Calculated properties

We ran OFR2 on ZnAl3 in I4/mmm and found that its DOS within ~0.2 eV of EF is 0.369 states/eV per atom and its average Fermi velocity is 14.19 10⁵ m/s.
When Hf2SnGeO8 in Cmm2 is calculated with PBEsol, the transverse sound velocity vt of the polycrystalline aggregate is 3.587 km/s and the Debye temperature ΘD from the average sound velocity is 525.8 K.
We ran r2SCAN on BaRuZn2Ga in P4/mmm and found that its principal EFG component Vzz at the Ba site is -0.06 ×10²¹ V/m², its EFG asymmetry parameter η at the Ba site is 0.00, its size of the Ba NMR quadrupolar coupling CQ is 0.343 MHz, its highest pure quadrupole resonance frequency of barium is 0.171 MHz, its principal EFG component Vzz at the Ru site is 0.43 ×10²¹ V/m² and its EFG asymmetry parameter η at the Ru site is 0.00.
We ran HSE06 on a Na-site vacancy in Na4MgTeO6 in C2 (Wyck. 2a, frac. coords. 0 0 0) (remark: further charges may be stable) and found that its (0/-1) CTL above the VBM is 0.94 eV and its (0/-1) CTL below the CBM is 3.66 eV.
When Ba2ZnS3 in Pnma (under biaxial strain of +1.6% in the (001) plane, other dimensions fixed) is calculated with GW (G0W0@r²SCAN), the computed energy gap is 3.3 eV. When unstrained Ba2ZnS3 (Pnma) is measured, the band gap is 3.18 eV (powder, optical absorption spectrum).
We ran r²SCAN with HSE06 band edges on O replacing Sb in Li3HoSb2 in P-3m1 (growth conditions most conducive to defect formation) and found that its defect formation energy E^f for a mid-gap Fermi level is 2.30 eV.
When Ba2Ca in R-3m is calculated with r2SCAN, the width of the photon-energy range with hyperbolic dispersion is 0.00 eV and the average imaginary part of the interband relative permittivity (800–2500 nm) is 26.
When WTeSe3Br in P-1 is calculated with r²SCAN+rVV10, the energy above the convex hull is 44 meV/atom, the cohesive energy is 3.77 eV atom⁻¹, the ρ is 6.48 g/cm^3 and the formation energy per atom including spin-orbit coupling is -0.336 eV atom⁻¹.
We ran r²SCAN+rVV10 on amorphous Hf35Ti34Sc31 oxide (remark: a learned potential made the glass) and found that its Born effective charge averaged over Hf atoms is 5.16 e, its Born effective charge averaged over O atoms is -2.54 e, its Born effective charge averaged over Sc atoms is 3.98 e and its Born effective charge averaged over Ti atoms is 4.81 e.
When Zr3ZnAl3 in C2/m is calculated with r2SCAN, the G is 62.1 GPa, the Young's modulus E is 157 GPa, the Poisson's ratio ν is 0.27, the ρ is 5.30 g/cm^3, the bulk modulus (K) is 112 GPa and the universal elastic anisotropy (AU) is 2.3.
When V3W in Immm is calculated with r2SCAN, the interband contribution to ε2 at 3 eV is 21 and the interband contribution to ε2 at 5 eV is 14.
We ran r²SCAN+rVV10 on CsTlVS3 in P-1 and found that its energy above the convex hull is 12 meV/atom, its cohesive energy is 4.00 eV atom⁻¹, its ρ is 4.53 g/cm^3 and its formation energy per atom including spin-orbit coupling is -1.089 eV atom⁻¹.
When TiRuO3 in R3c is calculated with r²SCAN+rVV10 (remark: doubtful: it includes the strain energy of another functional's geometry), the formation energy per atom is -2.3 eV atom⁻¹.
We ran r2SCAN on Ba2Ga3Al5 in Ibam and found that its average imaginary part of the interband relative permittivity (800–2500 nm) is 29.
When a F-site vacancy in Ba2BN2F in Pnma is calculated with r²SCAN with HSE06 band edges, the full width at half maximum of the emission band at room temperature for hole capture at charge 0 is 0.49 eV.
We ran r²SCAN + SOC on electrons in Ag2TeF6 in P42/mnm and found that its thermoelectric power at 900 K and a carrier density of 1e+18 cm⁻³ is -784 μV K⁻¹, its thermoelectric power at 900 K and a carrier density of 1e+19 cm⁻³ is -585 μV K⁻¹, its thermoelectric power at 900 K and a carrier density of 1e+20 cm⁻³ is -387 μV K⁻¹ and its thermoelectric power at 900 K and a carrier density of 1e+21 cm⁻³ is -188 μV K⁻¹.